Calculated properties

Calculations on Hf6ZrTiN2 [#123] (P4/mmm site ordering, fraction of unlike pairs = 33%) with PBEsol yield a volume of 17.4 Å³ per atom.
With r²SCAN, we obtain for wurtzite BeO [#186] a shear modulus of 167 GPa, a Young's modulus of 402 GPa, a Poisson ratio of 0.20, a density of 3.03 g/cm³, a hydrostatic bulk modulus of 225 GPa and a universal anisotropy index of 0.07. In the lab, BeO (P63mc) shows a shear modulus of 167 GPa (wurtzite), a Young's modulus of 386 GPa (α, 99.5% BeO ceramic), a Poisson's ratio of 0.201 (isotropic average of measured elastic constants), a density of 3.03 g/cm³ (293 K) and a bulk modulus of 228 GPa.